First-principles data

Task: estimate the DFT (r2SCAN) result for Sc8CoIn3 in P63mc.
Answer: volume 22.0 Å³ per atom

Task: estimate the DFT (r2SCAN) result for Mg2CuIn in Amm2.
Answer: volume 19.3 Å³ per atom

Q: What does DFT (PBEsol) give for YNbS4 in I41/a?
A: The volume is 22.0 Å³ per atom.

Task: estimate the DFT (PBEsol) result for Cs2ZnGeTe4 in I-42m.
Answer: volume 35.5 Å³ per atom

Task: estimate the hybrid DFT (HSE06) result for MgBe2SeS2 in Cc.
Answer: volume 17.8 Å³ per atom

In experiments on Pd2Si (P-62m), the volume is 13.94 Å³/atom (diffraction).
Task: estimate the DFT (r2SCAN) result for dipalladium silicide in P4/nmm.
Answer: volume 14.6 Å³ per atom

Task: estimate the r²SCAN+rVV10 result for NaHg2InBr4 in P1.
Answer: volume 32.8 Å³ per atom

Task: estimate the r²SCAN+rVV10 result for Ba2BePuS5 in Cmc21.
Answer: volume 25.3 Å³ per atom

Task: estimate the r²SCAN+rVV10 result for Sr3Ni in Cmcm.
Answer: volume 37.6 Å³ per atom

As measured, PdF2 (P42/mnm) has a volume of 13.87 Å³/atom (diffraction).
Q: What does DFT (PBEsol) give for rutile-type palladium difluoride (started as rutile)?
A: The volume is 13.5 Å³ per atom.

Task: estimate the DFT (r2SCAN) result for Ba3Pd4Al4 in Immm.
Answer: volume 22.7 Å³ per atom

Q: What does DFT (PBEsol) give for BaAs2Bi in C2/m?
A: The volume is 30.0 Å³ per atom.

Q: What does DFT (LDA) give for cobalt phosphoselenide in Pmn21?
A: The volume is 14.3 Å³ per atom.

Task: estimate the DFT (r2SCAN) result for CdZn4S3Te2 in R3m (-0.75% biaxial strain in the (11-20) plane).
Answer: volume 24.0 Å³ per atom

Measurements on MnAlGe (P4/nmm) at ambient pressure find a volume of 15.15 Å³/atom (diffraction).
Q: What does DFT (PBEsol) give for C38-type manganese aluminum germanide (at 15 GPa)?
A: The volume is 13.1 Å³ per atom.

Task: estimate the SevenNet-0 (machine-learned potential) result for CoAgSn6 in R-3.
Answer: volume 25.0 Å³ per atom